Within hybrid DFT (HSE06), NaBaYB₂O₆ (R-3) is found to have a theoretical least direct gap of 5.63 eV.

Within r²SCAN+rVV10, AgTa4Te8 (R-3m) is found to have an interband ε2 (3 eV) of 7.4 and an interband ε2 (5 eV) of 10.

NiCrV4O12 (P1) was studied in r²SCAN+U, where its Curie temperature equals 42 K, its mean field temperature equals 158 K, its Curie Weiss temperature equals 60 K, its magnon bandwidth equals 120 meV, its spin wave stiffness equals 90 meV Å² and its exchange stiffness equals 0.31 pJ/m.

Within r²SCAN+rVV10, orthorhombic SrRuO₃(010) on tetragonal LaOF(001) (remark: this method failed a lab check: work of separation) is found to have a work of separation of 2.04 J/m².

TiRu3O8 (Immm) (at 600 K) was studied in DFT (r2SCAN), where its cubic forces at classical thermal displacements percent of harmonic equals 20, its four phonon percent of heat carrying phonons scattering equals 14 and its tunnelling percent of conductivity equals 8.

A neutral K monovacancy in K₂₈H₂₆O (Cm) (at the K-rich extreme) was studied in r²SCAN+rVV10, where its formation energy equals 1.79 eV.

ErPdSb (F-43m) was studied in hybrid DFT (HSE06) (remark: 4f levels left out), where its theoretical least direct gap equals 1.28 eV, its theoretical band gap with spin-orbit coupling equals 0.36 eV and its theoretical least direct gap with spin-orbit coupling equals 1.20 eV. Experiment gives it a band gap of 0.28 eV (polycrystal, Arrhenius slope of high-temperature resistivity).

In₂Au₈Y (C2/m) was studied in DFT (r2SCAN), where its field gradient Vzz (Y) equals -1.75 ×10²¹ V/m², its field gradient's asymmetry (Y) equals 0.28, its field gradient Vzz (In) equals 3.05 ×10²¹ V/m², its field gradient's asymmetry (In) equals 0.05, its quadrupole coupling size (In) equals 57.0 MHz and its highest NQR line (In) equals 9.50 MHz.

Ag₃In₂As₃O₁₂ (C2/c) was studied in DFT (r2SCAN), where its energy above hull equals 0.0 meV/atom, its cohesive energy equals 4.07 eV/atom and its density equals 6.02 g/cm³.

AgLu₇Ge₄O₂₀ (P1) was studied in DFT (r2SCAN), where its density equals 7.55 g/cm³, its energy above competing phases equals 63 meV/atom and its cohesive energy equals 6.10 eV/atom.

Within r²SCAN+rVV10 with HSE06 band edges, cubic KBr(100) grown on hexagonal WSe₂(0001) is found to have a valence offset (film less substrate) of -1.63 eV and a conduction offset (film less substrate) of 2.47 eV.

Electrons in TiGeO₄ (P2₁/c) was studied in r²SCAN + SOC, where its highest power factor over relaxation time (with a coefficient of at least 100 microvolt per K, 300 K) equals 5.9 ×10¹⁰ W/(m K² s).

NiNaCl₃ (R-3) was studied in hybrid DFT (HSE06), where its formation energy equals -1.50 eV/atom.

PbGeO3 (R-3) was studied in DFT (r2SCAN), where its energy above hull equals 0.0 meV/atom, its cohesive energy equals 4.69 eV/atom, its density equals 6.35 g/cm³ and its formation energy with spin-orbit coupling equals -1.586 eV/atom. In the lab, PbGeO3 (phase not stated) shows a density of 6.54 g/cm³ (single crystal).

Within PBEsol + SOC, Ti₃HfN₄ (Pm-3m) is found to have an electron phonon coupling lambda of 0.75, a three lowest branches share of lambda of 19 %, a superconducting temperature of 10 K, a superconducting temperature anisotropic of 11 K, a superconducting temperature by McMillan's formula of 11 K and a superconducting temperature by Allen and Dynes formula of 12 K.

Within r²SCAN+rVV10, Zn₂Sr₃As₄ (C2/m) is found to have a colour CIELAB (L*) of 66, a colour CIELAB (a*) of -1, a colour CIELAB (b*) of -5 and a colour CIELAB (C*) of 6.

MgMn(CO3)2 (R-3) was studied in r²SCAN+U, where its energy above hull equals 0.0 meV/atom and its density equals 3.38 g/cm³.

Within DFT (PBEsol), WCu₃As₂ (P-4m2) is found to have a volume of 14.4 Å³/atom.

Within DFT (r2SCAN), InCuCeS₃ (Cmcm) is found to have an energy above hull of 126 meV/atom, a cohesive energy of 4.40 eV/atom and a density of 4.81 g/cm³.

Within hybrid DFT (HSE06), RbScF4 (Cmcm) is found to have a theoretical least direct gap of 8.69 eV and a theoretical band gap with spin-orbit coupling of 8.69 eV.

Within DFT (PBEsol), AlGa₃P₂As₂ (P3m1) (uniaxial strain ∥ [1-100]: +0.8%) (remark: doubtful) is found to have a mean electronic relative permittivity of 11.00 and a long-wavelength refractive index (mean over directions) of 3.316.

Within DFT (PBEsol), PbCs₂O₂ (P-1) is found to have a formation energy of -1.26 eV/atom.

Within DFT (r2SCAN), SrBa₄ (I4/m) (remark: elastically unstable) is found to have a density of 3.25 g/cm³.

Within DFT (r2SCAN), HfZnN₂ (I-42d) is found to have a static dielectric constant of 11.4.

Within DFT (r2SCAN), In₂AuLa₈ (C2/m) is found to have a states at the Fermi level per eV per atom of its element (La 5d) of 0.83, a states at the Fermi level per eV per atom of its element (La 4f) of 0.10, a states at the Fermi level per eV per atom of its element (Au 5d) of 0.090, a states at the Fermi level per eV per atom of its element (In 5s) of 0.014 and a states at the Fermi level per eV per atom of its element (In 5p) of 0.20.

Mn₃Ge (Pm-3m) (uniaxial strain ∥ [001]: +3%) was studied in WC, where its volume equals 11.8 Å³/atom.

6H-Ta₂Ba₄O₉ (P6₃/m) was studied in GW (G0W0@r²SCAN), where its theoretical least direct gap equals 6.13 eV, its quasiparticle weight at valence top equals 0.77, its quasiparticle weight at conduction bottom equals 0.85, its theoretical band gap with spin-orbit coupling equals 6.08 eV and its theoretical least direct gap with spin-orbit coupling equals 6.12 eV.

Ti₃Pb₂O₈ (C2/m) was studied in r²SCAN+rVV10, where its density equals 6.43 g/cm³, its energy above competing phases equals 39 meV/atom and its cohesive energy equals 6.09 eV/atom.

Within DFT (r2SCAN), the AlYS₃ (121) surface (Pnma) (outermost layer 3 S, subsurface S) is found to have a theoretical gap at face of 2.27 eV.

Within DFT (r2SCAN), the W₁₅O₅₀P₂ (0001) surface (R-3) is found to have a surface ionization energy of 9.58 eV.

An O monovacancy in calcium magnesium tungstate (P2₁/c) (on the 4e position, fractional coordinates 0.26, 0.72, 0.45) was studied in r²SCAN with HSE06 band edges (remark: further charges may be stable), where its zero phonon line (hole capture at charge +1) equals 3.65 eV, its mean phonon energy (hole capture at charge +1) equals 56 meV and its emission peak if radiative (hole capture at charge +1) equals 2.41 eV.

Within rMS-RPBEl, AlTiSr₂O₆ (Fm-3m) is found to have a theoretical band gap of 0.00 eV.